Simulation summary

Crystal & Symmetry & System & Method & Remark & Result & experiment \\
\hline
ordered Sr$_{0.5}$Ca$_{0.5}$Al$_{2}$Se$_{4}$ & No. 89 & - & r2SCAN meta-GGA & - & net magnetic moment μ 0.0 μ_B/atom & - \\
fluorite-type LuH$_{2}$ & - & biaxial ε$_{∥}$ = +1.5%, (001) plane & r2SCAN meta-GGA & - & bulk resistivity × MFP, basal plane 13.93 10⁻¹⁶ Ω m²; c-axis resistivity–mean free path product 14.40 10⁻¹⁶ Ω m²; strain energy per atom 2.527 meV per atom; average in-plane stress (σ$_{xx}$ + σ$_{yy}$)/2 (tensile > 0) 2.509 GPa & - \\
ZrVF$_{6}$ & No. 225 & - & DFT (PBEsol) & - & V/N 16 A^3/atom & volume 16.74 Å³/atom (diffraction) \\
SnSe doped to 10^20 cm⁻³ with sodium, grown at 700 °C in 10^−2.5 bar of hydrogen with the anion chemical potential a fraction 1 of the way from the anion-poor to the anion-rich limit, and subsequently annealed at 275 °C & - & - & r2SCAN & - & log₁₀ of the valence-band hole concentration in cm⁻³ 20.44; acceptor level measured from the valence-band edge 0.00104 eV; log₁₀ of the concentration of compensating charges in cm⁻³ 16.09; thermodynamic supersaturation -0.222 eV & - \\
chalcopyrite AgGaTe$_{2}$ & - & start: r²SCAN & GW (G₀W₀@r2SCAN) & - & computed band gap 1.4 eV & band gap 1.32 eV (chalcopyrite, direct) \\
ZrO$_{2}$ & No. 137 & under an applied pressure of 5 GPa & DFT-LDA & - & computed minimum vertical band gap 4.014 eV & ZrO2 (tetragonal, P42/nmc): smallest direct gap 5.87 eV (film, nanostructure, 5 nm layers in Al2O3 nanolaminate, Al2O3 absorption subtracted, optical transmission and reflection) \\
InGaBN$_{3}$ & No. 8 & - & DFT (PBEsol) & - & computed minimum vertical band gap 1.245 eV & - \\
BaPoI & No. 129 & - & r2SCAN+rVV10 & - & net magnetic moment μ 0.0 μ_B/atom & - \\
BN & No. 187 & 2D sheet, N = 4 layers & non-SCC DFTB+LJ (tight binding) & doubtful: it includes the strain energy of another functional's geometry & cleaving energy 0.6 J/m2 & - \\
AcI$_{3}$ & No. 87 & - & r2SCAN meta-GGA & - & net magnetic moment μ 0.0 μ_B/atom & - \\
1T-TaSe$_{2}$ & - & - & DFT (PBE) & - & V/N 24 A^3/atom & TaSe2 (P63/mmc): volume 21.67 Å³/atom (diffraction) \\
Na3Li5Si2O8 & I41 & - & r2SCAN meta-GGA & - & ΔH$_{f}$ -2.4 eV atom⁻¹ & - \\
CuAlO$_{2}$ with 10^17.1 magnesium dopant atoms per cubic centimetre, synthesized at 1100 °C with the anion share set to 0.62 and the copper share to 1 & - & - & HSE06 defect energies in mass-action equilibrium & - & log₁₀ of the concentration of compensating charges in cm⁻³ 12.18; thermodynamic supersaturation -1.11 eV & - \\
ordered Cs$_{0.75}$Li$_{0.25}$Sn & No. 59 & - & DFT (PBE) & - & ΔH$_{f}$ -0.3 eV atom⁻¹ & - \\
CaAlSi & No. 109 & - & r2SCAN meta-GGA & - & bandwidth of hyperbolic dispersion 0.00 eV; C* value in CIELAB colour space 4; lightness index L* 69; a* (CIE 1976 L*a*b*) 4; CIE 1976 colour parameter b* -1; smallest eigenvalue of the plasma frequency tensor 3.60 eV & - \\
SnCN2 & R-3m & - & DFT (PBE) & - & V/N 17 A^3/atom & - \\